Computed values

Formula & Symmetry & System & Functional & Remark & Result & measured \\
\hline
(ClO2)BF4 & Cc & - & r2SCAN+rVV10 & - & highest lattice vibrational frequency 1358 cm⁻¹; highest LO phonon frequency at Γ 1358 cm⁻¹; mean vibrational frequency 447 cm⁻¹; Debye temp. (from avg. phonon frequency) 857 K; largest phonon DOS gap 220 cm⁻¹; phonon zero-point energy EZP 83.1 meV/atom & - \\
RbBS3 & P21/c & sulfur-site oxygen (O_{S}), Wyck. 4e, frac. coords 0.06 0.7 0.87, defect's lowest-energy growth limit & r2SCAN with HSE06 band edges & further charges may be stable & energy of defect formation with the Fermi level at the gap centre 0.68 eV & - \\
Heusler YbPd2Sn & - & - & r2SCAN meta-GGA & - & density of states at the Fermi level with spin-orbit coupling 1.73 per eV per atom & - \\
SrHfO3 & Pnma & - & r2SCAN meta-GGA & - & effective mass of electrons 0.73 mₑ & - \\
Ba5AlI4(121) slab & I4/m & - & r2SCAN meta-GGA & - & surface energy γ 0.35 J/m2 & - \\
Ag7MgF12 & R-3 & - & r2SCAN meta-GGA & - & fractional change in magnetic moment per fractional change in volume 0.08; bulk modulus B 22.2 GPa & - \\
Ba2RhNbO6 & Fm-3m & 600 K & r2SCAN meta-GGA & - & frequency below which phonons contribute 50% of κL 80 cm⁻¹; frequency below which phonons contribute 90% of κL 297 cm⁻¹ & - \\
MoCo2Rh & Cmcm & - & r2SCAN meta-GGA & metallic, and in good metals electrons carry most of the heat & Pugh ratio (K/G) 2.04; longitudinal sound velocity 6.20 km/s; transverse wave speed cT 3.38 km/s; Debye sound velocity vD 3.77 km/s; Debye temp. 483 K; theoretical minimum κL 1.3 W/mK & - \\
ZnInTiF6 & C2/c & - & r2SCAN+U & has imaginary modes & most negative phonon frequency -95 cm⁻¹; highest lattice vibrational frequency 551 cm⁻¹; highest LO phonon frequency at Γ 546 cm⁻¹ & - \\
MgZn7Se8 & F-43m & - & r2SCAN meta-GGA & - & root-mean-square displacement of Mg along one axis at 0 K 0.059 angstrom; root-mean-square displacement of Zn along one axis at 0 K 0.049 angstrom; root-mean-square displacement of Se along one axis at 0 K 0.042 angstrom & - \\
Sc5Pd2Bi & I4/mcm & - & r2SCAN meta-GGA & - & B0 81 GPa & - \\
Cr4Se3S3 & R3 & - & HSE06 hybrid DFT & - & high-frequency relative permittivity 10.9; real part of the refractive index 3.30; optical birefringence 0.085; below-bandgap Fresnel reflectance 0.286; αel 34.2 Å³ per formula unit & - \\
Na2AgCeCl8 & P-1 & - & r2SCAN+rVV10 & - & ⟨μ_spin(Ag)⟩ including induced moments 1 μB & - \\
C14H13AuCl2N4O2 & P-1 & - & r2SCAN+rVV10 & - & mean Au Bader volume 18.8 Å3; mean C Bader volume 9.1 Å3; mean O Bader volume 17.9 Å3; mean N Bader volume 12.9 Å3; mean H Bader volume 5.8 Å3; mean Cl Bader volume 29.6 Å3 & - \\
87R-carborundum & - & - & r2SCAN shifted to the HSE06 gap & - & static refractive index n(0) 2.50; high-frequency relative permittivity 6.24; refractive index n (λ = 589 nm) 2.57; long-wavelength refractive-index anisotropy 0.034; birefringence at 589 nm 0.042; Abbe number 31 & SiC (F-43m): electronic permittivity 6.52; SiC (phase not stated): refractive index 2.68 (average), size of the birefringence 0.043 (visible) \\
Sr7CaMn4Fe4O24 & R3m & - & HSE06 hybrid DFT & - & calculated band gap 0.00 eV & - \\
PbSn3Se4 & Cmmm & - & DFT-LDA & - & highest Γ-point phonon frequency of the simulation cell 150.2 cm⁻¹ & - \\
La2RhZn3Ga4 & P-4m2 & - & r2SCAN meta-GGA & - & B0 88 GPa & - \\
Sn5STe4 & Imm2 & under 8 GPa & HSE12s & - & calculated band gap 0.00 eV & - \\
YSc3O6 & Ia-3 & holes & r2SCAN+SOC & - & S at carrier concentration 1e+18 cm⁻³ and T = 600 K 791 uV/K; S at carrier concentration 1e+19 cm⁻³ and T = 600 K 593 uV/K; S at carrier concentration 1e+20 cm⁻³ and T = 600 K 394 uV/K; S at carrier concentration 1e+21 cm⁻³ and T = 600 K 196 uV/K & - \\
CoPdAu & P4/nmm & - & r2SCAN meta-GGA & - & bare intraband plasma frequency ħω_p 5.89 eV; minimum Drude plasma frequency over polarization directions 5.63 eV; localized surface plasmon resonance quality factor −ε1/ε2 at 633 nm 0.70; percentage of solar radiation absorbed by an opaque slab 30 %; visible light transmittance of a 10 nm film 26 %; width of the hyperbolic frequency range 0.00 eV & - \\
gallium(III) arsenide & - & - & GGA-PBEsol & - & volume per atom 22.7 Å³ per atom & volume 22.59 Å³/atom (diffraction) \\
Zr5Pb3Sb & P63/mcm & neutral Zr vacancy (7-fold site), 36-atom cell & GGA-PBEsol & - & mean density of states in a window of roughly ±0.4 eV centred on EF 0.604 states/eV per atom & - \\
Sr2BiAmO6 & P21/c & - & r2SCAN meta-GGA & - & distance to the convex hull 0.0 meV/atom; cohesive energy (E_coh) 5.06 eV/atom; calculated density 7.68 g/cm³; formation enthalpy with spin-orbit coupling -2.548 eV/atom & - \\
black zinc diphosphide & - & 600 K & r2SCAN meta-GGA & - & median mean free path of heat-carrying phonons 150 nm; median heat-carrier speed 3.1 km/s; median τph (heat carriers) 43 ps & - \\
magnesium chromate(VI) & P21/c & - & HSE06 hybrid DFT & - & Cr-site bond length averaged over the 4 nearest neighbours 1.619 angstrom & - \\
FeAl6Si2 & P-62m & - & r2SCAN meta-GGA & metallic, and in good metals electrons carry most of the heat & Pugh ratio (K/G) 1.59; longitudinal sound velocity 7.50 km/s; transverse wave speed cT 4.38 km/s; Debye sound velocity vD 4.86 km/s; Debye temp. 585 K; theoretical minimum κL 1.5 W/mK & - \\
CaSi3 & I4/mmm & calcium-site magnesium (Mg_{Ca}) (17-fold site), on 1 of 16 sublattice sites & GGA-PBEsol & - & mean density of states in a window of roughly ±0.4 eV centred on EF 0.357 states/eV per atom & - \\
amorphous AlNdO3 on a GaN substrate & - & - & r2SCAN with hybrid band edges & a learned potential made the glass; 4f levels left out & hole tunneling barrier 0.850 eV & - \\
CaHgO2 & R-3m & - & HSE06+D3 & - & magnetic moment 0.00 μ_B/atom & - \\
ZnH2P2O7 & C2/c & - & r2SCAN meta-GGA & - & per-atom electron population of the occupied Zn(3d) states 10; centroid of the occupied Zn 3d PDOS (E_VBM = 0) -3.14 eV; per-atom electron population of the occupied H(1s) states 0.4; centroid of the occupied H 1s PDOS (E_VBM = 0) -7.22 eV; per-atom electron population of the occupied P(3p) states 1.1; centroid of the occupied P 3p PDOS (E_VBM = 0) -5.19 eV & - \\
Cu3POSe3 & Cm & - & HSE06+SOC & - & intrinsic σ/τ along the most conductive axis at 600 K 2.2e-05 ×10¹⁸ per Ω m s; intrinsic σ/τ along the most conductive axis at 900 K 0.0029 ×10¹⁸ per Ω m s; undoped electrical conductivity over relaxation time along the second principal axis at 600 K 9.8e-06 ×10¹⁸ per Ω m s; undoped electrical conductivity over relaxation time along the second principal axis at 900 K 0.0011 ×10¹⁸ per Ω m s; relaxation-time-normalized conductivity at 600 K (undoped, third-highest principal value) 7.8e-06 ×10¹⁸ per Ω m s; relaxation-time-normalized conductivity at 900 K (undoped, third-highest principal value) 0.00092 ×10¹⁸ per Ω m s & - \\